{"compound": "InTe(010) surface", "space_group": "C2/m", "system": "d_slab = 4.4 Å", "method": "hybrid DFT (HSE06)", "calculated electronic band gap [eV]": 1.30, "experiment": "bulk InTe (I4/mcm): band gap = 0.22 eV (polycrystal, optical absorption)"}
{"compound": "Al₂Ga₃Sb₅", "space_group": "R3m", "method": "hybrid DFT (HSE06)", "calculated electronic band gap [eV]": 1.12, "experiment": "Al0.4Ga0.6Sb (alloy, F-43m): band gap = 1.16 eV (300 K, cast ingot, p-type 8.6e17 to 2.8e18 cm-3, optical)"}
{"compound": "Janus SnSSe", "space_group": "P3m1", "method": "HSE06@PBE", "calculated electronic band gap [eV]": 1.40, "experiment": "SnSSe (alloy, P-3m1): band gap = 1.59 eV (nanostructure, diffuse reflectance)"}
{"compound": "ZnK₂O₂", "space_group": "Ibam", "method": "hybrid DFT (HSE06)", "calculated electronic band gap [eV]": 3.72}
{"compound": "zinc-blende MgSe", "method": "HSE06@PBE", "calculated electronic band gap [eV]": 3.56, "experiment": "band gap = 4.05 eV (zinc blende, 300 K)"}
{"compound": "TlCN", "space_group": "R3m", "method": "hybrid DFT (HSE06)", "calculated electronic band gap [eV]": 3.21}
{"compound": "WIn₃", "space_group": "Fm3̄m", "method": "DFT-PBE", "calculated electronic band gap [eV]": 0.00}
{"compound": "RbCsSeO₄", "space_group": "P3̄m1", "method": "DFT (r2SCAN)", "calculated electronic band gap [eV]": 4.55}
{"compound": "MoBaO₃", "space_group": "Fm3̄m", "method": "r2SCAN+U", "calculated electronic band gap [eV]": 0.51}
{"compound": "SnTi₃Se₈", "system": "atomically thin sheet", "method": "HSEsol", "remark": "doubtful: the run may have ended in a false, metastable or unconverged electronic or spin state", "calculated electronic band gap [eV]": 0.20}
{"compound": "GaZn₂Te₃I", "space_group": "Cm", "method": "DFT (r2SCAN)", "calculated electronic band gap [eV]": 1.41}
{"compound": "Zr₄GeSi₇", "space_group": "C2", "system": "fixed Ti₄GeSi₇ cell", "method": "DFT-PBEsol", "calculated electronic band gap [eV]": 0.00}